[r2SCAN] delafossite copper aluminum dioxide in R-3m, no. 166: ΔE_f = -2.29 eV per atom
[r2SCAN] Sr4Zr4O11 in Pm, no. 6 (remark: signs depend on the cell's orientation): piezoelectric modulus d11 = -5.0 pC/N, piezoelectric modulus d12 = 2.3 pC/N, piezoelectric modulus d13 = -0.8 pC/N, piezoelectric modulus d15 = -0.2 pC/N, piezoelectric modulus d24 = 3.7 pC/N, piezoelectric modulus d26 = -1.8 pC/N
[HSE06] anatase titanium(IV) oxide in I4_1/amd, no. 141, substitutional nitrogen impurity at the oxygen site next to a substitutional yttrium impurity at the titanium site: metastable (2+/3+) defect level above the top of the valence band = 2.40 eV, metastable (2+/3+) defect level below the bottom of the conduction band = 1.25 eV, metastable (1+/2+) defect level above the top of the valence band = 1.65 eV, metastable (1+/2+) defect level below the bottom of the conduction band = 1.99 eV, metastable (0/1+) defect level above the top of the valence band = 2.74 eV, metastable (0/1+) defect level below the bottom of the conduction band = 0.91 eV
[r²SCAN+U] dicobalt chloride trihydroxide in C2/m, no. 12: F_vib(50 K) = 142 meV per atom, F_vib(100 K) = 140 meV per atom, F_vib(200 K) = 132 meV per atom, F_vib(298 K) = 117 meV per atom, F_vib(600 K) = 42 meV per atom, F_vib(1000 K) = -106 meV per atom
[HSE06] potassium trifluorocobaltate(II) in P4/mmm, no. 123, +1.5% axial strain along [001] at fixed cross-section: largest local spin magnetic moment μ_spin = 2.779 μB; vs experiment: unstrained KCoF3 (P4/mmm): ordered moment 3.33 μB (powder, for Co, neutron diffraction)
[r²SCAN+rVV10] Ir(111) (Fm-3m)/HgIn(01-12) (R-3m) interface: W_sep = 3.05 J/m^2, minimum distance across the interface d_min = 2.71 Å, ΔΦ (Ir relative to HgIn) = 1.52 eV
[r²SCAN + spin-orbit coupling] InN in F-43m (remark: The undoped crystal's own electrons and holes change the coefficient by 10 μV/K or more up to 10²⁰ per cm³ at 300 K, up to 10²⁰ at 600 K and up to 10²⁰ at 900 K, and the second set's often at heavier doping and lower temperature too. Those values, of which some even have their sign reversed, hang on the gap, and on giving electrons and holes the same relaxation time. r2SCAN can close a real gap. HSE06 gives these bands a gap of 0.48 eV): intrinsic electron or hole concentration at room temperature = 1.3e+18 cm⁻³, intrinsic electron or hole concentration at 600 K = 5.8e+18 cm⁻³, intrinsic electron or hole concentration at 900 K = 1.4e+19 cm⁻³
[r²SCAN+rVV10] I-42d CuGaS2(110) on F-43m BeSe(110) (remark: this method missed its lab check): ΔE_c (CuGaS2 relative to BeSe) = -0.90 eV
[r²SCAN with HSE06 band edges] YCuSe2 in P2/m, no. 10, substitutional fluorine impurity at the selenium site, 2n position, fractional coordinates 0.26, 0.5, 0.17, growth limit with the lowest E_form for this defect: defect formation enthalpy with the Fermi energy at midgap = 1.58 eV
[PBEsol] Mg2SnPb3As4 in Pm, no. 6: mean density of states in a window of roughly ±0.4 eV centred on E_F = 0.264 states/eV per atom, Γ-point frequency of the computational cell's topmost phonon branch = 197.1 cm⁻¹, enthalpy of mixing ΔH_mix from the R-3m end members MgSn2As2 and MgPb2As2 = 3.125 meV per atom
[r2SCAN] Sr5V6O18 in Pmmm: ΔE_f = -2.94 eV per atom
[r²SCAN+U] MgV4O10 in P-1, no. 2: stiffness matrix element C45 = 3.7 GPa, stiffness matrix element C46 = 6.0 GPa, stiffness matrix element C56 = 7.2 GPa
[HSE06 + spin-orbit coupling] GaAsSb (Sb content 31.25%)/In0.125Ga0.875As0.4375Sb0.5625 interface, pseudomorphic on InP(001): ΔE_c (In0.125Ga0.875As0.4375Sb0.5625 relative to GaAs0.6875Sb0.3125) = 0.104 eV, ΔE_v (GaAs0.6875Sb0.3125 relative to In0.125Ga0.875As0.4375Sb0.5625) = -0.163 eV, theoretical E_g(GaAs0.6875Sb0.3125) = 0.628 eV, theoretical E_g(In0.125Ga0.875As0.4375Sb0.5625) = 0.568 eV
[r2SCAN] Ta4CN3 in P-6m2, no. 187: length of lattice vector a = 2.962 Å, cell length c = 11.50 Å
[HSE06] baddeleyite-type hafnium(IV) oxide, substitutional barium impurity at the hafnium site next to a substitutional fluorine impurity at the oxygen site: E_bind for Fermi energy at mid-gap (positive if bound) = 1.02 eV, E_bind for Fermi energy at the conduction band edge (positive if bound) = 0.98 eV
[r2SCAN] (100)-oriented Rh16Pt7Ge surface in Cm, no. 8: surface formation energy = 2.39 J/m^2
[BLYP] Cs2MnCl4Br2 in I4/mmm, no. 139: lowest optical phonon frequency at Γ (imaginary shown as negative) = 40.23 cm⁻¹
[r2SCAN] La2ZnSn in P4/mmm: Bader volume averaged over La sites = 25.7 Å³, Bader volume averaged over Zn sites = 27.5 Å³, Bader volume averaged over Sn sites = 36.9 Å³
[r2SCAN] Pd4Pt5Ga4 in I4/m, no. 87: Pd 4d orbital occupancy per atom = 9.3, E_F-referenced center of mass of the occupied Pd 4d partial DOS = -2.95 eV, Pt 5d orbital occupancy per atom = 9.0, E_F-referenced center of mass of the occupied Pt 5d partial DOS = -3.45 eV, Ga 4s orbital occupancy per atom = 1.1, E_F-referenced center of mass of the occupied Ga 4s partial DOS = -7.51 eV
[r2SCAN] Rb2RuBr2F4 in P-1, no. 2: avg. Bader charge (Rb) = 0.90 e, avg. Bader charge (Ru) = 1.84 e, avg. Bader charge (Br) = -0.47 e, avg. Bader charge (F) = -0.68 e
[r²SCAN+rVV10] melt-quenched amorphous 61.3Al2O3-24.2HfO2-14.5SiO2 (mol%) (remark: a learned potential made the glass): mass per unit volume = 4.302 g/cc, Young's modulus = 150.406 GPa, average cation coordination = 4.832, mean nearest-neighbour bond distance = 1.860 Å, formation energy = -3.267 eV per atom
[r²SCAN+rVV10] Cu(100) (Fm-3m)/V3Sb(100) (Pm-3n) interface: W_sep = 3.15 J/m^2, minimum distance across the interface d_min = 2.54 Å, ΔΦ (Cu relative to V3Sb) = 0.560 eV
[r2SCAN] TaNiRuIr in Pmmm, no. 47: tantalum 5d density of states at the Fermi energy per eV per tantalum atom = 0.17, nickel 3d density of states at the Fermi energy per eV per nickel atom = 0.46, ruthenium 4d density of states at the Fermi energy per eV per ruthenium atom = 0.79, iridium 5d density of states at the Fermi energy per eV per iridium atom = 0.59
[HSE06] okayamalite (Ca2SiB2O7), oxygen self-interstitial: (1+/2+) defect level above the top of the valence band = 0.41 eV, (1+/2+) defect level below the bottom of the conduction band = 7.31 eV, (0/1+) defect level above the top of the valence band = 0.93 eV, (0/1+) defect level below the bottom of the conduction band = 6.79 eV, (1-/0) defect level above the top of the valence band = 2.52 eV, (1-/0) defect level below the bottom of the conduction band = 5.20 eV
[r²SCAN+rVV10] RbAmTe4 in P4/nbm, no. 125: electric field gradient (EFG) V_zz at rubidium nuclei = -2.18 ×10²¹ V/m², asymmetry parameter of the electric field gradient at Rb = 0.00, absolute value of eQV_zz/h at the rubidium nucleus = 7.03 MHz, max. NQR freq. (Rb) = 3.52 MHz, electric field gradient (EFG) V_zz at tellurium nuclei = 65.8 ×10²¹ V/m², asymmetry parameter of the electric field gradient at Te = 0.49
[r²SCAN+rVV10] TlY2CuTe4 in Cmcm, no. 63: theoretical band gap = 0.82 eV
[r2SCAN] diiridium trisulfide in Pbcn, no. 60: compression modulus = 191 GPa
[r²SCAN+rVV10] 6R-tantalum(IV) selenide: root-mean-square displacement of Ta along one axis at 298 K = 0.080 Å, root-mean-square displacement of Se along one axis at 298 K = 0.081 Å
[r2SCAN] Cd2HgSe3 in Cc, no. 9: length of lattice vector a = 7.531 Å, cell parameter along the b axis = 13.04 Å, cell length c = 7.537 Å, crystal density = 6.305 g/cc, avg. NN distance r_NN = 2.658 Å, conventional unit-cell parameter β = 109.5 degrees
[r2SCAN] Cu2ZnSnSeS3 in P1, no. 1: electric field gradient (EFG) V_zz at zinc nuclei = 0.72 ×10²¹ V/m², asymmetry parameter of the electric field gradient at Zn = 0.50, absolute value of eQV_zz/h at the zinc nucleus = 2.12 MHz, max. NQR freq. (Zn) = 0.609 MHz, electric field gradient (EFG) V_zz at tin nuclei = -1.46 ×10²¹ V/m², asymmetry parameter of the electric field gradient at Sn = 0.81
[MGGAC] NbNi3 in P6_3/mmc, no. 194: mean density of states in a window of roughly ±0.4 eV centred on E_F = 0.573 states/eV per atom
[r²SCAN+rVV10] Sr2GaGeO6 in Fm-3m (remark: the magnetic order is undecided): maximum local magnetic moment = 0.16 μB, saturation magnetic polarisation J_s = 0.10 T, abs(P(E_F)) = 70 %, energy by which FM order is favored over the best competing order = 2 meV per magnetic atom